According to DFT (LDA), CaZn2Sb2 [P-3m1] (-1.5% biaxial strain in the (0001) plane) has a computed band-gap energy of 0.00 eV. Experimentally, unstrained CaZn2Sb2 (P-3m1) has a band gap of 0.26 eV (polycrystal, thermal gap from the Seebeck maximum).
According to hybrid DFT (HSE06), Bi$_2$TaO$_4$(AsO$_4$) [I$\bar{4}$, tetragonal] has a computed smallest valence-to-conduction band separation at the same k-point of 4.75 eV.
According to DFT-PBEsol, AlBAs2 [P-4m2] (at 6 GPa) has a lowest zone-centre optic mode frequency (negative when imaginary) of 105.7 cm-1, a κ$_l$,avg (300 K) of 81.24 W/(m·K), a 300 K lattice thermal conductivity (LTC) transverse to the c axis of 90.43 W/(m·K), a κ$_{ph}$ ∥ c at 300 K of 62.84 W/(m·K) and an isotropic average of the lattice thermal conductivity tensor at 300 K in the absence of isotopic disorder of 82.25 W/(m·K).
According to hybrid DFT (HSE06), cesium mercury fluoride (CsHg$_2$F$_6$) [P4/mmm, tetragonal] has a crystal density of 6.08 g/cc.
According to HSE06+D3, Ag$_2$HgSiSe$_4$ [I$\bar{4}$2m, tetragonal] has a net magnetic moment μ of 0.00 Bohr magnetons per atom.
At the DFT-PBEsol level, Ga2PSb [P-4m2] shows a G$_H$ of 38.67 GPa, a Hill-averaged Young's modulus of 96.74 GPa, an elastic modulus C$_{11}$ of 122.6 GPa, an elastic modulus C$_{12}$ of 25.61 GPa, an elastic modulus C$_{13}$ of 45.58 GPa and an elastic modulus C$_{33}$ of 103.8 GPa.
According to DFT (r2SCAN), vanadium iridium beryllium germanide (V$_6$Ir$_6$Be$_2$Ge$_5$) [P3m1, trigonal] has a crystal density of 10.59 g/cc and a cohesive energy (E$_{coh}$) of 5.66 eV per atom.
At the r2SCAN, for the best-conducting or the mean polarisation level, intermetallic CaPdIn$_4$ [Cmcm, orthorhombic] shows an E$_{pl}$ of the lowest plasmon mode (best-conducting or average polarization) of 11.51 eV.
According to DFT-PBEsol, cadmium zinc selenide (CdZnSe$_2$) [P$\bar{4}$m2, tetragonal] (uniaxial [001] strain of -1%) (remark: doubtful) has an applied uniaxial stress (σ > 0 for tension) of -0.242 GPa.
According to r2SCAN+rVV10, thallium gallium selenide (TlGaSe$_2$) [I4/mcm, tetragonal] has a net magnetic moment μ of 0.00 Bohr magnetons per atom.
At the DFT (r2SCAN) level, cadmium indium sulfide (CdIn$_2$S$_4$) [Fd$\bar{3}$m, cubic] shows a crystal density of 4.80 g/cc, an energy above the convex hull of competing phases of -35 meV/atom and a cohesive energy (E$_{coh}$) of 3.34 eV per atom. As measured, it has a density of 4.934 g/cm³ (spinel, X-ray density).
According to r2SCAN+U, SrCo(BO$_3$)$_2$ [R$\bar{3}$, rhombohedral] has a volume per atom of 10.7 Å3/atom.
According to r2SCAN+rVV10, cesium copper magnesium telluride (CsCuMgTe$_2$) [P2/m, monoclinic] has a volume per atom of 31.0 Å3/atom.
At the r2SCAN+U level, cobalt aluminum oxide (CoAlO$_3$) [R$\bar{3}$, rhombohedral] shows a computed smallest valence-to-conduction band separation at the same k-point of 3.12 eV.
At the DFT-PBEsol level, NiRh2Ir [I-4m2] shows a crystal density of 14.66 g/cc and a D(E$_F$) of 1.51 per eV per atom.
According to DFT (LDA), intermetallic TiCu$_2$Ga [Fm$\bar{3}$m, cubic] has an elastic modulus C$_{44}$ of 106.7 GPa and a VRH Poisson's ratio of 0.354.
According to rSCAN, ZnSnPAs [P3m1, trigonal] has a computed direct band gap of 0.219 eV.
According to a constant relaxation time in r2SCAN with spin-orbit coupling, Hg$_3$Te$_2$S [Imm2, orthorhombic] (temperature: 300, doping: 20) has a Seebeck coefficient at 300 K and an electron concentration of 10²⁰ cm⁻³ in the constant relaxation time approximation of -24 μV K⁻¹ and a S (p-type, 10²⁰ cm⁻³, 300 K, constant τ) of 87 μV K⁻¹.
According to r2SCAN+rVV10, NbVO$_2$F$_6$ [Amm2, orthorhombic] has a crystal density of 3.89 g/cc, an energy above the convex hull of competing phases of 9 meV/atom and a cohesive energy (E$_{coh}$) of 5.35 eV per atom.
According to r2SCAN+rVV10, BaMgCdAs2 [I-4m2] has a crystal density of 5.47 g/cc and a cohesive energy (E$_{coh}$) of 3.24 eV per atom.
At the DFT (r2SCAN) level, potassium copper manganese selenide (KCuMn$_3$Se$_4$) [Cmme, orthorhombic] shows a crystal density of 4.08 g/cc, an energy above the convex hull of competing phases of 25 meV/atom and a cohesive energy (E$_{coh}$) of 3.65 eV per atom.
At the DFT (r2SCAN) level, Ti$_3$Rh$_3$Sb$_2$As [Imm2, orthorhombic] shows a net magnetic moment μ of 0.00 Bohr magnetons per atom.
According to DFT (r2SCAN), intermetallic Ni$_2$BeZn$_2$ [I4/mmm, tetragonal] has an intrinsic resistivity at 300 K of 5.7 μΩ·cm.
According to DFT-PBE, O3-NaRhO$_2$ ((0001)-plane biaxial strain: +1%) has a volume per atom of 11.3 Å3/atom. In the lab, unstrained NaRhO2 (R-3m) shows a volume of 10.75 Å³/atom (diffraction).
According to revPBE+D3(BJ), 2H-SiC [P63mc] (+1.6% biaxial strain in the (0001) plane, other dimensions held) has a computed direct band gap of 3.837 eV. As measured, unstrained SiC (3C, F-43m) has a smallest direct gap of 6.0 eV (298 K).
At the DFT (r2SCAN) level, scandium tin nitride (Sc$_2$SnN) [P6$_3$/mmc, hexagonal] shows an intrinsic resistivity at 300 K of 17.6 μΩ·cm.
According to r2SCAN+rVV10, KTi3Cl6 [P-31m, no. 162] has a computed band-gap energy of 0.00 eV.
At the optB86b-vdW level, rubidium thallium tin iodide (Rb$_2$TlSn$_3$I$_9$) [P4/mmm, tetragonal] shows a crystal density of 4.48 g/cc and an energy above the convex hull of competing phases of 99 meV/atom.
At the PET-OMat-S (machine-learned potential) level, Ag2CuTi [P3m1] shows a lowest zone-centre optic mode frequency (negative when imaginary) of 49.42 cm-1.
According to r2SCAN+rVV10, SrGe$_2$Se$_3$ [P$\bar{3}$m1, trigonal] (remark: without LO-TO splitting) has a maximum zone-center phonon frequency (no LO-TO splitting) of 194 cm-1.
According to r2SCAN+rVV10, lithium molybdenum selenide (LiMo$_3$Se$_3$) [Imma, orthorhombic] has a volume per atom of 20.4 Å3/atom.
According to hybrid DFT (HSE06), cadmium fluoride (CdF$_2$) [P6$_3$/mmc, hexagonal] has a volume per atom of 12.4 Å3/atom. In the lab, CdF2 (Fm-3m) shows a volume of 13.03 Å³/atom (diffraction).